[DFT-r2SCAN] Ti4In (No. 71): density of states within about 0.4 eV of the Fermi level = 1.142 states/eV per atom
[r²SCAN shifted to the HSE06 gap] LiAg3F4 (Pmn21): refractive index at long wavelengths = 1.75, electronic permittivity = 3.05, refractive index at 589 nm = 1.81, birefringence at long wavelengths = 0.066, birefringence at 589 nm = 0.087, onset of direct absorption at 1 per μm = 2.66 eV
[DFT-r2SCAN] Rb4PoO4 (No. 2): mean electron effective mass = 5.90 m_e
[r²SCAN+rVV10] Bi2Sn5S8 (P-3m1): reflectance (450 nm) = 57 %, reflectance (550 nm) = 50 %, reflectance (633 nm) = 50 %, reflectance (650 nm) = 49 %
[DFT-r2SCAN] Ta2NbRu3 (Pmma): shear modulus = 79.6 GPa, Young's modulus = 217 GPa, Poisson ratio = 0.36, density = 13.3 g/cm³, hydrostatic bulk modulus = 262 GPa, universal anisotropy index = 0.51
[DFT-r2SCAN] ordered Zr0.8Ti0.2Zn (No. 123): net magnetic moment = 0.0 μB/atom
[DFT-PBEsol] W2N (No. 58): computed band gap = 0.0 eV
[r²SCAN+U] RbNiSbF6 (No. 143): energy above hull = 88 meV/atom, density = 4.10 g/cm³, formation energy with spin-orbit coupling = -2.511 eV/atom
[DFT-r2SCAN] BaRuF6 (No. 166): nearest neighbours (Ru–F) = 1.92 Å, nearest neighbours (Ba–F) = 2.79 Å
[r²SCAN with spin–orbit coupling] C6H14N2O10 (No. 2): r2SCAN gap with the coupling = 2.88 eV
[DFT-r2SCAN] GdGa (No. 63): shear modulus = 41 GPa, Young's modulus = 101 GPa
[DFT-r2SCAN] SrYF5 (P4/mmm): energy above hull = 59 meV/atom, cohesive energy = 5.82 eV/atom, density = 4.96 g/cm³
[DFT-r2SCAN] CsRb2K3F6 (C2/m): mean Bader basin volume (Cs) = 33.5 Å³, mean Bader basin volume (Rb) = 26.1 Å³, mean Bader basin volume (K) = 20.1 Å³, mean Bader basin volume (F) = 18.3 Å³
[DFT-r2SCAN] K3InF6 (No. 14): mean Bader basin volume (K) = 19.8 Å³, mean Bader basin volume (In) = 11.2 Å³, mean Bader basin volume (F) = 17.5 Å³
[DFT-r2SCAN] Zr2Ti2Co (C2/m): mean Bader basin volume (Zr) = 19.0 Å³, mean Bader basin volume (Ti) = 16.6 Å³, mean Bader basin volume (Co) = 20.1 Å³
[DFT-r2SCAN] Ni3AgO (No. 221): largest spin moment within a sphere = 0.50 μB
[GLLB-SC] monoclinic Cu2GeS3, at the r²SCAN equilibrium geometry: computed band gap = 1.0 eV; vs experimental value: band gap = 1.65 eV (powder, 295 K, quantum-efficiency edge)
[r²SCAN+rVV10] ScAs(100) (Fm-3m)/BaCu4S3(010) (Cmcm) junction (remark: this method failed a lab check: work of separation): work of separation = 0.811 J/m²
[DFT (LDA)] Y2InC (No. 166): computed band gap = 0.0 eV
[DFT-r2SCAN] Cr4O2SeS (No. 6): net magnetic moment = 0.0 μB/atom
[r²SCAN+U+rVV10] Rb2NiBr5 (No. 107): formation energy = -1.2 eV/atom
[DFT-r2SCAN] Sc2CuAu3 (No. 99): electrons per atom (filled shells, Sc 3d) = 2.0, band centre from the Fermi level (filled shells, Sc 3d) = -2.55 eV, electrons per atom (filled shells, Cu 3d) = 9.7, band centre from the Fermi level (filled shells, Cu 3d) = -2.90 eV, electrons per atom (filled shells, Au 5d) = 9.6, band centre from the Fermi level (filled shells, Au 5d) = -5.05 eV
[DFT-r2SCAN] TaRh4Al5 (P4/mmm): shear modulus = 109 GPa, Young's modulus = 277 GPa
[DFT-HSE06] Ra2FePaO6 (No. 225): sizes of the largest moments within atomic spheres (Fe) = 4.09 μB
[DFT-r2SCAN] CaGaAl (No. 62): quadrupole coupling size (Ga) = 6.88 MHz, highest NQR line (Ga) = 3.46 MHz, field gradient Vzz (Al) = 1.02 ×10²¹ V/m², field gradient's asymmetry (Al) = 0.38, quadrupole coupling size (Al) = 3.61 MHz, highest NQR line (Al) = 1.05 MHz
[r²SCAN+U and HSE06] Ba2VO4 (No. 14): electronic permittivity = 3.69, ionic permittivity = 14.1, refractive index = 1.92, birefringence = 0.052, reflectance below the gap = 0.100, electronic polarisability = 13.7 Å³ per formula unit
[DFT-PBEsol] high-temperature hexagonal BaAl2O4, under uniaxial strain of +1.5% in the [1-100] direction, other dimensions fixed: lowest optical phonon at the zone centre (negative if imaginary) = 15.94 cm⁻¹
[DFT-r2SCAN] Sr2Rh2Si (No. 15): interband ε2 (3 eV) = 8.8, interband ε2 (5 eV) = 4.6
[DFT-r2SCAN] La8Ag2In (No. 12): interband ε2 (3 eV) = 9.0, interband ε2 (5 eV) = 4.3
[DFT-r2SCAN] Y2FeIrAl4 (No. 38): mean Bader basin volume (Y) = 16.0 Å³, mean Bader basin volume (Fe) = 26.5 Å³, mean Bader basin volume (Ir) = 36.7 Å³, mean Bader basin volume (Al) = 13.7 Å³
[DFT-HSE06] Ca2CdBiSb (No. 36): computed least direct gap = 0.64 eV, computed band gap with spin-orbit coupling = 0.15 eV, computed least direct gap with spin-orbit coupling = 0.23 eV
[HSEsol] HfCdGa2 (P4/mmm), on the lattice of HfZnGa2: computed band gap = 0.0 eV